1. tetragonal CaY2SnC (P4/mmm, tetragonal): r2SCAN meta-GGA calcium electric field gradient (Vzz) -9.01 ×10²¹ V/m², quadrupole asymmetry parameter for calcium 0.00, magnitude of CQ(Ca) 8.88 MHz, highest-frequency Ca NQR line 1.90 MHz, yttrium electric field gradient (Vzz) -25.6 ×10²¹ V/m², quadrupole asymmetry parameter for yttrium 0.03
2. tetragonal Li2B4O7 (I41cd, tetragonal): r²SCANh theoretical Eg (direct) 7.58 eV [expt.: optical gap = 7.3 eV (absorption edge)]
3. monoclinic BaHf2O5 (C2/m, monoclinic): r2SCAN meta-GGA single-crystal elastic constant C46 -13.3 GPa
4. tetragonal CrRu5Al4 (P4/mmm, tetragonal): r2SCAN meta-GGA (remark: metallic, and in good metals electrons carry most of the heat) B/G 1.80, compressional wave velocity 6.84 km s⁻¹, transverse wave speed cT 3.86 km s⁻¹, Debye-averaged speed of sound 4.30 km s⁻¹, TD 541 K, minimum lattice thermal conductivity κ_min 1.5 W/m·K
5. tetragonal Rb2PdH4 (P42/mnm, tetragonal): r2SCAN meta-GGA (remark: without LO-TO splitting) highest phonon wavenumber at q = 0 (without LO–TO splitting) 1874 cm^-1
6. HfTaO4 (P4/nmm): r2SCAN meta-GGA calculated density 11.21 g/cm³, average nearest-neighbour interatomic distance 2.163 Å, a 3.552 Å, c 9.945 Å, mean Ta-site bond distance (CN = 8) 2.158 Å
7. β-Si3N4, pair made of B substituting for Si and Ti substituting for Si: PBE0 (0/-) acceptor level above the valence band 1.16 eV, (-/2-) double acceptor level above the valence band 4.46 eV
8. orthorhombic Ta3Ru (Immm, orthorhombic): r2SCAN meta-GGA unscreened Drude plasma energy 5.30 eV, minimum unscreened ħω_p over polarizations 4.71 eV, lowest plasmon energy 15.98 eV, plasmonic figure of merit −ε′/ε″ at 633 nm 0.02, fraction of incident sunlight absorbed by an opaque specimen 36 %, daylight transmittance of a 10 nm film 14 %
9. tetragonal WMoRhAl5 (P4/mmm, tetragonal), Si substituting for Al (next to 6 Al, 2 Mo, 2 Rh and 2 W), 1 in 20: r²SCAN+SOC (remark: doubtful: it includes the strain energy of another functional's geometry) ΔE_sub 0.2 eV
10. orthorhombic In3GeO6 (Cmc21, orthorhombic): r2SCAN meta-GGA shear modulus of elasticity 46 GPa, modulus of elasticity 124 GPa
11. orthorhombic FrLi2P (Pmmn, orthorhombic): r²SCAN+rVV10 distance to the convex hull 0.0 meV per atom, calculated density 4.38 g/cm³, ΔHf (incl. SOC) -0.638 eV/atom
12. monoclinic C4H5ClN2O4 (P21/c, monoclinic), at 1.5 GPa: HSE06+D3 volume 9 Å^3/atom [expt.: C4H5ClN2O4 (P21/c) at ambient pressure: volume = 10.63 Å³/atom (294 K, diffraction)]
13. KNa2P (Fm-3m): GGA-PBEsol heat of formation -0.3 eV/atom
14. cubic Fr2CeCuCl6 (Fm-3m, cubic): r²SCAN+U heat of formation -2.1 eV/atom
15. monoclinic Hf3ZrSe6Te2 (Cm, monoclinic), 2D form, 1 layer: r²SCAN+D3(BJ) energy of cleavage 0.3 J/m^2
16. hexagonal WC(10-10)/trigonal Pr2O3(0001) stack: r²SCAN+rVV10 (remark: this method failed a lab check: work of separation) ideal work of separation 1.39 J/m^2
17. monoclinic Ga15P5Se11 (Cm, monoclinic): r2SCAN meta-GGA r2SCAN-calculated ε_inf 7.95
18. CsScVI6 (P312): r²SCAN+U+rVV10 V atomic magnetic moment μ(V) 2.69 Bohr magnetons
19. orthorhombic WV3C4 (Pmm2, orthorhombic): GGA-PBEsol lowest Γ-point phonon frequency excluding acoustic modes (imaginary reported as negative) 178.2 cm^-1
20. hexagonal Zr5CSb3 (P63/mcm, hexagonal): r2SCAN meta-GGA superconducting gap parameter Δ 0.77 meV, relative spread of SC gap values 50 %, London length λL 120 nm, coherence length 38 nm, electronic specific heat coefficient γ including electron-phonon enhancement 24 mJ/(K² mol of formula units), N_↑(EF) + N_↓(EF) 0.66 per eV per atom
21. Al7BN8 (Cm): r2SCAN meta-GGA distance to the convex hull 136 meV per atom, cohesion energy 5.82 eV/atom, calculated density 3.30 g/cm³
22. orthorhombic CaPdIn2 (Cmcm, orthorhombic), (001) surface, 15.5 Å film: vdW-DF2 vacuum work function 4.0 eV
23. P63/mmc Zn(0001) on Fm-3m Na2Se(111), fit 2: r²SCAN+rVV10 shortest interatomic distance across the interface 2.81 Å, interfacial dipole shift 2.12 eV
24. orthorhombic La4NiGa3 (Pmm2, orthorhombic): r2SCAN meta-GGA ρλ figure of merit along the worst transport axis 28.4 ×10⁻¹⁶ Ω m²